Computed values

r2SCAN+rVV10 run on C8H8CdN4S2 in C2/c finished: electrons per atom (filled shells, Cd 4d) = 10, band centre from the valence band top (filled shells, Cd 4d) = -7.43 eV, electrons per atom (filled shells, C 2p) = 2.6, band centre from the valence band top (filled shells, C 2p) = -4.77 eV, electrons per atom (filled shells, N 2p) = 3.9, band centre from the valence band top (filled shells, N 2p) = -4.92 eV
r2SCAN+rVV10 run on Bi2Sb2Te3 in R-3m finished: energy of formation = -0.10 eV/atom
r2SCAN+U and HSE06 run on Sr3CaNi2W2O12 in P1 finished: static permittivity = 19.3
r2SCAN+U run on In₂O₆ScV in R3, at 300 K finished: lattice thermal conductivity within one 100 nm grain (a) = 4.2 W/(m K), lattice thermal conductivity within one 100 nm grain (b) = 4.2 W/(m K), lattice thermal conductivity within one 100 nm grain (c) = 4.1 W/(m K)
DFT (PBEsol) run on GaGdHg in P6₃/mmc finished: energy of formation = -0.60 eV/atom
r2SCAN+rVV10 run on HfK₂Se₂Te in Cmcm finished: mean Bader charge (K) = 0.82 e, mean Bader charge (Hf) = 1.95 e, mean Bader charge (Te) = -1.15 e, mean Bader charge (Se) = -1.22 e
HSE06 + spin-orbit coupling run on Ca₄O₆Pd in R-3c, electron transport finished: highest power factor over relaxation time (300 K) = 17 ×10¹⁰ W/(m K² s), highest power factor over relaxation time (600 K) = 33 ×10¹⁰ W/(m K² s), highest power factor over relaxation time (900 K) = 39 ×10¹⁰ W/(m K² s)
DFT (r2SCAN) run on CaC in P4/mmm finished: energy of formation = -0.10 eV/atom
r2SCAN+rVV10 with HSE06 band edges run on AsLaSeSr in R3m, vacancy on the As sublattice (VAs), in the growth that favours it most (remark: further charges may be stable) finished: formation energy with Fermi level in mid gap = -0.36 eV
hybrid DFT (HSE06) run on CrO₆RbRe in C2 finished: calculated band gap = 2.60 eV
rSCAN run on GaBN2 in Aem2, on the lattice of AlBN2 finished: calculated band gap = 3.15 eV
r2SCAN+rVV10 run on BaPbSe₄Sn₂ in P2/m finished: energy above hull = 80 meV/atom, cohesive energy = 3.83 eV/atom, density = 6.26 g/cm³, formation energy with spin-orbit coupling = -0.911 eV/atom
r2SCAN+U+rVV10 shifted to the HSE06 gap run on Mn₃F₈·12H₂O in P-1 finished: refractive index at 589 nm (at 32° from a) = 1.43, refractive index at 589 nm (at 24° from b) = 1.51, refractive index at 589 nm (at 31° from c) = 1.55
DFT (r2SCAN) run on Ba₂In₆Ir in P-3m1 finished: interband ε2 (3 eV) = 11, interband ε2 (5 eV) = 5.3
r2SCAN+rVV10 run on C₄H₁₂AgCsN₂O₈S₄ in C2/c finished: electron mass within layers = 0.84 m_e, electron density of states mass = 0.88 m_e, effective density of conduction states at 300 K = 2.1e+19 per cm³, distance to the next conduction band = 0.18 eV, hole mass = 20 m_e, hole mass within layers = 15 m_e
DFT (PBEsol) run on AlSe₃TeTlZn in P1, -1% biaxial strain in the (001) plane finished: lowest optical phonon at the zone centre (negative if imaginary) = 53.68 cm⁻¹
DFT (r2SCAN) run on Ge₃La₂PtRh₄ in P-4m2 finished: states at Fermi level with spin-orbit coupling = 0.57 per eV per atom
r2SCAN+rVV10 run on Mo(100)/1L HfS₂ (remark: the sheet didn't stay whole) finished: unrelaxed work of separation = 2.725 J/m², spacing = 1.596 Å, work function of the contact = 3.889 eV, change of vacuum level on adding the sheet = 1.197 eV
PBEsol ΔSCF, scaled to measurement run on BaGa₂Mg₂N₄ in P4/m finished: estimated energy of Ce³⁺'s lowest 4f-5d absorption = 2.46 eV
r2SCAN+rVV10 run on ErP₂Se₆Tl in P2₁ (remark: without LO-TO splitting) finished: top optical phonon = 506 cm-1
DFT (r2SCAN) run on LaPtAl6 in P4/mmm finished: states at the Fermi level per eV per atom of its element (La 5d) = 0.28, states at the Fermi level per eV per atom of its element (La 4f) = 0.13, states at the Fermi level per eV per atom of its element (Pt 5d) = 0.047, states at the Fermi level per eV per atom of its element (Al 3p) = 0.17
r2SCAN+rVV10 run on Br₂ClPbRb in I4/mcm finished: calculated least direct gap with spin-orbit coupling = 1.38 eV
r2SCAN + spin-orbit coupling run on CaMgPSbSr in Cmc2₁, electron transport finished: highest power factor over relaxation time (with a coefficient of at least 100 microvolt per K, 600 K) = 11 ×10¹⁰ W/(m K² s)
r2SCAN with HSE06 band edges run on BaN₂O₂Si₂ in Pbcn, vacancy on the Si sublattice (VSi), in the growth that favours it most finished: formation energy with Fermi level in mid gap = 7.61 eV
AM05 run on Nb₂Os₃Sn₂ in R3m finished: calculated band gap = 0.00 eV
DFT (PBEsol) run on Br₆CdCrIn in P312 finished: largest spin moment on one atom = 2.893 μB, magnetocrystalline anisotropy (positive for an easy axis) = -0.003 meV/atom, magnetocrystalline anisotropy per volume (positive for an easy axis) = -0.016 MJ/m³, orbital moment of the most magnetic element = 0.018 μB
r2SCAN+U run on CrMn₂O₆Sb in R3 finished: largest atomic moment = 4.17 μB, magnetisation = 0.00 T, lead of parallel spins over the best other order = -31 meV per magnetic atom; vs lab value: CrMn2O6Sb (P21/c): ordered moment = 4.8 μB (for Mn, 2 K, neutron powder diffraction)
DFT (r2SCAN) run on thorium hexaboride (ThB₆) in Pm-3m finished: wavelength (dip in reflectance) = 520 nm, reflectance (dip in reflectance) = 23 %
r2SCAN + spin-orbit coupling run on C₄HgMnN₄Se₄ in I-4 finished: magnetic anisotropy constant = 0.012 MJ/m³, magnetic anisotropy energy = 0.024 meV per magnetic atom
r2SCAN+rVV10 with HSE06 band edges run on RuO₂(110)/1L MoTe₂ (remark: this method failed a lab check: a barrier's change between two contacts, against spectra) finished: electron barrier = 1.061 eV, hole barrier = 0.314 eV
DFT (r2SCAN) run on F₅SbSn in Cc finished: elastic constant (C46) = 2.0 GPa
DFT (r2SCAN) run on Sr2Mg5Zn12 in R-3m finished: bulk modulus = 50 GPa